DFT results

monoclinic Hg4CdO5 (No. 5) was studied in HSE06+D3, where its calculated band gap E_g equals 2.3 eV. tetragonal AlB2N2P (No. 119) was studied in DFT-PBEsol (remark: doubtful), where its ε_∞ (isotropic average) equals 7.476, its directionally averaged lattice thermal conductivity κ_L at 300 K equals 65.09 W/m·K, its in-plane (⊥ c) lattice thermal conductivity at 300 K equals 73.58 W/m·K, its c-axis phonon thermal conductivity κ_ph at T = 300 K equals 48.12 W/m·K, its average lattice thermal conductivity of the isotopically pure crystal at 300 K equals 66.98 W/m·K and its mean long-wavelength refractive index equals 2.734. Within DFT-PBEsol, triclinic KHg (No. 2) (+3% (001) biaxial strain, out-of-plane dimension fixed) is found to have a nearest-neighbor distance averaged over all atoms of 3.282 Å, a shortest K–neighbor distance in the first coordination shell of 3.524 Å and a first-shell K bond distance (max.) of 4.363 Å. Cs2CuSbBr6 (R3m) was studied in HSEsol, where its calculated band gap E_g equals 2.6 eV. orthorhombic ZrPtP (No. 62) was studied in DFT-PBEsol, where its V/N equals 16 Å3/atom. MgZnCd2Se4 (Pm) (1 + 1 superlattice) was studied in MACE-MPA-0+D3(BJ) (machine-learned potential), where its K_0 equals 49 GPa. KICl4 (I4/mcm) was studied in DD-RSH-CAM with spin-orbit coupling, where its calculated E_g^dir − E_g (DD-RSH-CAM) equals 0.00 eV. Within DFT (r2SCAN), tetragonal WMoCuAl5 (No. 123) is found to have a K_0 of 163 GPa. Within DFT (r2SCAN), Ca2MnS3 (P-3m1) is found to have a net magnetic moment μ of 0.0 μ_B/atom. Within rev-vdW-DF2, a two-dimensional crystal of monoclinic Sn4SSe2Te (No. 6) (1-layer-thick film) is found to have an energy of cleavage of 0.5 J/m^2. Within PET-MAD-S 1.6+D3(BJ) (machine-learned potential), rhombohedral LiSbBr4 (No. 166) is found to have a K_0 of 33 GPa. Within hybrid DFT (HSE06), triclinic Li5Pb2Cl13 (No. 2) is found to have a calculated band gap E_g of 2.4 eV. Within DFT (r2SCAN), monoclinic RuO(SO4) (No. 15) is found to have a mass density of 4.21 g cm⁻³, a formation energy with respect to competing phases of -41 meV per atom and a cohesion energy of 4.57 eV/atom. NaWNF4 (Cc) was studied in hybrid DFT (HSE06), where its calculated band gap E_g equals 4.2 eV. Within DFT (LDA), NbFeAs (F-43m) is found to have a calculated band gap E_g of 0.5 eV. Within GFN1-xTB (tight binding), trigonal GaInP2 (No. 156) is found to have a V/N of 24 Å3/atom. Within GFN1-xTB (tight binding), B1 PbSe (external pressure of 6 GPa) is found to have a V/N of 25 Å3/atom. Experimentally, PbSe (Fm-3m) at ambient pressure has a volume of 28.45 Å³/atom (120 K, diffraction). monoclinic TaWSe4 (No. 12) was studied in DFT-PBE (remark: doubtful: it includes the strain energy of another functional's geometry), where its formation enthalpy equals -0.7 eV/atom. cubic RhAsO (No. 198) was studied in r2SCAN+rVV10, where its mass density equals 8.13 g cm⁻³, its formation energy with respect to competing phases equals -50 meV per atom and its cohesion energy equals 4.88 eV/atom. hexagonal CsCoBr3 (No. 194) was studied in PBEsol+U (remark: without LO-TO splitting), where its ω_max(Γ) equals 219 1/cm. Within rev-vdW-DF2, KTiCl3 (P63/mmc) (remark: the magnetic order is undecided) is found to have a maximum local magnetic moment of 0.78 μ_B, a volume magnetization μ_0M of 0.00 T, a magnitude of the spin polarization at the Fermi level of 0.0 % and an energetic preference for ferromagnetism over the lowest-lying alternative ordering of -3 meV per magnetic atom. triclinic NH4Ge3O4(BO4) (No. 2) was studied in hybrid DFT (HSE06), where its calculated lowest direct bandgap equals 5.33 eV. cubic HgIBr (No. 198) was studied in r2SCAN+D4, where its mass density equals 5.73 g cm⁻³ and its formation energy with respect to competing phases equals 47 meV per atom. Within LAK, rhombohedral KScO2 (No. 166) (remark: doubtful: it includes the strain energy of another functional's geometry) is found to have a formation enthalpy of -3.1 eV/atom. rhombohedral Bi2GeTe4 (No. 166) was studied in r2SCAN, of the electrons alone, at long wavelengths, where its Δn equals 1.255 and its refractive index n equals 5.064. tetragonal HfVB2 (No. 123) was studied in DFT (r2SCAN) (remark: without LO-TO splitting), where its ω_max(Γ) equals 725 1/cm. Within r2SCAN+U, monoclinic Li4CoCr3O8 (No. 10) is found to have a calculated band gap E_g of 2.4 eV. Within DFT (r2SCAN), α-NaHg is found to have a net magnetic moment μ of 0.0 μ_B/atom. Within PBEsol on HSE06 bands + SOC, ScAlN2 (R3m) (+0.5% uniaxial strain along [1-100]) is found to have a 300 K electron mobility averaged over x, y and z of 36.94 cm² V⁻¹ s⁻¹, an electron mobility μ_e in the loading direction at T = 300 K of 26.55 cm² V⁻¹ s⁻¹ and a μ_n (⊥ stress, avg., 300 K) of 42.13 cm² V⁻¹ s⁻¹. Within PBE+D3(BJ), cubic SrCl2 is found to have a calculated direct band gap of 5.507 eV. Experiment gives it a band gap of 7.5 eV. Within MACE-MPA-0 (machine-learned potential), cubic CdS (No. 216) (biaxially strained by +2.25% in the (110) plane) is found to have an energy difference ΔE with respect to the unstrained lattice of 6.574 meV per atom and a mean biaxial stress (tension positive) of 1.789 GPa. monoclinic Cs4BSe2I3 (No. 12) was studied in DFT (r2SCAN), where its V/N equals 53 Å3/atom.